{"compound": "PbSe(110) [Fm-3m] covered by MoO2(10-1) [P21/c]", "method": "r²SCAN+rVV10", "shortest interfacial contact distance [Å]": 2.29}
{"compound": "Bi2LaAlO6", "space_group": "P4/mmm, no. 123", "method": "PBEsol+SOC", "DOS within ~0.2 eV of E_F [states/eV per atom]": 0.148}
{"compound": "VNO", "space_group": "P21/c", "method": "PET-MAD-S 1.6 (machine-learned potential)", "lowest optical phonon frequency at Γ (imaginary shown as negative) [cm-1]": 185.5, "orientation-averaged phonon thermal conductivity at 300 K [W m-1 K-1]": 16.73, "average κ_L at 300 K (isotopically pure) [W m-1 K-1]": 16.74}
{"compound": "BaZrO3(100) [Pm-3m] covered by Nb(110) [Im-3m]", "method": "r²SCAN+rVV10", "remark": "this method failed a lab check: work of separation", "ideal work of separation [J m-2]": 1.66}
{"compound": "Sc6Pd2Si", "space_group": "P-62m, no. 189", "method": "r2SCAN meta-GGA", "ρ × λ (worst axis) [×10⁻¹⁶ Ω m²]": 64.2}
{"compound": "C4H5CdClN2O3", "space_group": "P21/c, no. 14", "method": "r²SCAN+rVV10", "electron occupation of the 2p subshell per nitrogen atom": 3.4, "occupied N 2p band center relative to the valence band maximum [eV]": -4.59, "electron occupation of the 1s subshell per hydrogen atom": 0.5, "occupied H 1s band center relative to the valence band maximum [eV]": -6.36, "electron occupation of the 3p subshell per chlorine atom": 5.7, "occupied Cl 3p band center relative to the valence band maximum [eV]": -1.37}
{"compound": "GaAlN2", "space_group": "I-42d, no. 122", "method": "HSE06 hybrid DFT", "remark": "doubtful: it includes the strain energy of another functional's geometry", "formation enthalpy [eV atom⁻¹]": -1.1}
{"compound": "BaCu2Te2", "space_group": "Pnma, no. 62", "method": "r2SCAN meta-GGA", "unit cell dimension a [Å]": 10.13, "lattice parameter b [Å]": 4.447, "unit-cell parameter c [Å]": 11.48, "experiment": "a = 10.124, b = 4.458, c = 11.464 Å (powder X-ray diffraction, on the paper's own axes)"}
{"compound": "TiSiTe3", "space_group": "R-3, no. 148", "method": "r²SCAN+rVV10", "formation enthalpy [eV atom⁻¹]": -0.5}
{"compound": "monoclinic ZnAs2", "method": "GW (G0W0 from r²SCAN)", "theoretical direct gap E_g^dir [eV]": 1.00, "renormalisation factor Z at the valence-band maximum": 0.76, "QP weight at the CBM": 0.77, "theoretical E_g^SOC [eV]": 0.99, "theoretical smallest same-k valence-to-conduction gap with SOC [eV]": 0.99, "experiment": "band gap 0.9 eV (298 K)"}
{"compound": "Pb6S3SeTe2", "space_group": "C2/m, no. 12", "system": "shear strain of +1.8% between the [010] and [100] directions", "method": "WC", "theoretical minimum direct energy gap [eV]": 0.460}
{"compound": "YMnCo4", "space_group": "F-43m, no. 216", "method": "r2SCAN meta-GGA", "smallest cobalt–cobalt separation d_min [Å]": 2.44, "nearest-neighbour bond length d(Mn–Co) [Å]": 2.88, "nearest-neighbour bond length d(Y–Co) [Å]": 2.88}
{"compound": "Li4Ti3V3Sb2O16", "space_group": "P1, no. 1", "method": "r²SCAN+U", "average partial charge on lithium by Bader partitioning [e]": 0.90, "average partial charge on titanium by Bader partitioning [e]": 2.34, "average partial charge on vanadium by Bader partitioning [e]": 2.01, "average partial charge on antimony by Bader partitioning [e]": 2.01, "average partial charge on oxygen by Bader partitioning [e]": -1.29}
{"compound": "PbCoF4", "space_group": "I41/a", "method": "HSE06 hybrid DFT", "theoretical band gap [eV]": 5.0}
{"compound": "reidite (ZrSiO4)", "method": "r2SCAN meta-GGA", "energy above the convex hull [meV atom⁻¹]": 69, "E_coh [eV atom⁻¹]": 6.97, "density [g/cc]": 5.15, "experiment": "density 5.16 g/cm³ (reidite, scheelite type)"}
{"compound": "In3Te4", "space_group": "R-3m, no. 166", "system": "(0001)-plane biaxial strain: +1%", "method": "SCAN+rVV10", "volume per atom [Å³/atom]": 31}